DFT results

- Rb$_3$VSe$_4$ (#217): DFT-PBEsol (remark: doubtful) average ε$_∞$ 4.724, directionally averaged long-wavelength refractive index 2.173
- C$_6$H$_{16}$N$_2$O$_6$ (#4): DFT-r2SCAN r2SCAN E$_g$ w/o SOC 4.19 eV
- ScRhAuZn (#216): DFT-r2SCAN abs. cross section per particle volume (small sphere in water, 400–700 nm) 21 μm²/μm³, abs. cross section per particle volume (small sphere in water, 700–1350 nm) 5.9 μm²/μm³
- NaBa2LaF8 (I-4m2): DFT-r2SCAN effective mass of electrons in the (001) plane 12 m_0
- Hf$_{36}$In$_{18}$CN$_{18}$ (#8), non-spin-polarized: DFT-r2SCAN formation energy from the elements -1.1 eV atom⁻¹
- antiperovskite Nd$_3$InC: r2SCAN with spin–orbit coupling (remark: The undoped crystal's own electrons and holes change the coefficient by 10 μV/K or more up to 10²¹ per cm³ at 300 K, up to 10²¹ at 600 K and up to 10²¹ at 900 K, and the second set's often at heavier doping and lower temperature too. Those values hang on the overlap, and on giving electrons and holes the same relaxation time. r2SCAN can close a real gap. In the DFT code and without spin-orbit coupling, HSE06 gives these bands no gap) intrinsic carrier density at 300 K 2.9e+20 per cm³, intrinsic carrier density at 600 K 4.8e+20 per cm³, intrinsic carrier density at 900 K 7.4e+20 per cm³
- Ni6Zn2N (P4/mmm), Co substituting for Zn, 1 in 8: DFT-r2SCAN a 3.684 Å, length of lattice vector c 7.044 Å, doped-site bond distance d$_{avg}$, averaged over the 12 nearest neighbours 2.548 Å, atomic volume change ΔΩ/Ω$_0$ 0.064 %
- SrNiAl2 (Cmcm): MACE-MPA-0 (machine-learned potential) V/N 21 Å³ per atom
- Y$_2$Al$_2$Ge$_2$C (#139): DFT-HSE06 theoretical bandgap 0.0 eV
- HfV$_4$W (#216): DFT-HSE06 (remark: without LO-TO splitting) ω$_{max}$(Γ) 321 cm^-1
- CaAs (#189), temperature: 600 K: r2SCAN+rVV10 κ$_L$,a 2.8 W m-1 K-1, κ$_{ph}$ ∥ b 2.8 W m-1 K-1, κ$_{ph}$ ∥ c 2.7 W m-1 K-1
- double perovskite Cs$_2$NaFeCl$_6$ (#225): DFT-r2SCAN spin magnetic moment μ$_S$ on the iron atom 4.01 μB; vs observed: ordered moment 3.4 μB (for Fe, 1.5 K, neutron powder diffraction)
- BaAgScS$_3$ (#62), nitrogen-on-sulfur substitution, 4c site (0.41, 0.25, 0.07), most favorable growth conditions for this defect: r2SCAN with HSE06 band edges E$_f$(q = +1, E$_F$ = E$_{VBM}$) 3.58 eV, E$_f$(q = 0, E$_F$ = E$_{VBM}$) 3.56 eV, E$_f$(q = -1, E$_F$ = E$_{VBM}$) 3.60 eV
- Rb2Ca2US6 (C2/m): r2SCAN+rVV10 average Bader volume per Rb atom 28.5 Å³, average Bader volume per Ca atom 13.4 Å³, average Bader volume per U atom 17.3 Å³, average Bader volume per S atom 34.2 Å³
- C20H5F5 (P-1): r2SCAN+rVV10 shifted to the HSE06 gap refractive index extrapolated to infinite wavelength 2.35, optical dielectric constant 5.53, zero-frequency electronic birefringence Δn(0) 1.887, photon energy at which the direct absorption coefficient reaches 1 μm⁻¹ 2.55 eV, theoretical onset energy in excess of the band gap E$_g$ 0.01 eV, photon energy at which the direct absorption coefficient reaches 10 μm⁻¹ 2.60 eV
- Rb2HAsO4·6H2O (Cc): DFT-r2SCAN shortest H–O bond length 0.97 Å, shortest As–O bond length 1.67 Å, shortest Rb–O bond length 2.81 Å
- Ba4Nb4O11 (P4/mmm), j: 0.0, double counting: following, bands: r2scan, kelvin: 600: r2SCAN+DMFT at 600 K with J = 0 eV percentage of magnetic-ion-derived states at the poorer edge of the DMFT gap E$_g$, reported as 0 if E$_g$ is zero or set by a wide band 0.00 %
- LaHoTi2O5S2 (I4mm): r2SCANh (remark: 4f levels left out) theoretical bandgap 1.7 eV
- K2AgPbF6 (P21/c): DFT-r2SCAN EFG V$_{zz}$ (K) -1.13 ×10²¹ V/m², K quadrupolar asymmetry parameter η$_Q$ 0.41, magnitude of C$_Q$(K) 1.65 MHz, max. NQR freq. (K) 0.848 MHz, EFG V$_{zz}$ (Pb) 2.75 ×10²¹ V/m², Pb quadrupolar asymmetry parameter η$_Q$ 0.67
- Mn2FeCo2IrAl2 (P-4m2): DFT-r2SCAN mean Bader charge on manganese atoms 0.56 e, mean Bader charge on iron atoms -1.06 e, mean Bader charge on cobalt atoms -0.69 e, mean Bader charge on iridium atoms -2.46 e, mean Bader charge on aluminum atoms 1.89 e
- Ti2P (Pnma): MS0 near-Fermi-level density of states (DOS, window half-width ≈ 0.4 eV) 0.726 states/eV per atom
- C$_{16}$H$_{20}$S$_2$ (#20): r2SCAN with spin–orbit coupling spin splitting of the valence band 0.00 meV, spin splitting Δ$_{CB}$ 0.00 meV
- Ti5KO4 (P6_3mc, no. 186): r2SCAN+rVV10 bulk modulus B 174 GPa
- Sr$_2$AgGa$_2$ (#12): DFT-r2SCAN G-modulus 17.1 GPa, Young's modulus E 42.1 GPa, Poisson ratio 0.23, density 5.11 g/cm³, incompressibility K 20.1 GPa, universal anisotropy factor A$_U$ 2.5
- W(PO$_4$)F (#15), (110) slab, a half-occupied layer of W termination above F: r2SCAN+U magnetization integrated within the sphere around each topmost W atom 1.02 μB
- SrCu$_2$In$_4$ (#62): DFT-r2SCAN shortest Cu–In bond length 2.70 Å, shortest Sr–In bond length 3.31 Å
- La$_2$Mg$_2$Ni$_{15}$ (#166): DFT-r2SCAN local magnetic moment on La -0.09 μB
- Hf$_2$CoP$_2$ (#194): DFT-r2SCAN theoretical SOC-corrected band gap 0.00 eV
- AlSiP$_3$ (#62): DFT-r2SCAN dω/dP of the highest-frequency phonon 4.0 cm-1/GPa, Grueneisen coefficient of the highest-lying vibrational mode 0.71, minimum mode Grüneisen parameter γ$_{min}$ (ω ≥ 50 cm-1) -0.2, elastic bulk modulus 91 GPa
- C14H14O3 (P-1): r2SCAN+rVV10 shifted to the HSE06 gap index of refraction at 589 nm along a principal axis tilted 20° from a 1.58, principal refractive index at 589 nm (15° from b) 2.02, principal refractive index at 589 nm (axis inclined 39° to c) 2.47
- TeI3Cl (Pmn21): optB86b-vdW V/N 39 Å³ per atom
- PtSbP (P213), (210) surface: DFT-r2SCAN surface energy γ 1.4 J/m2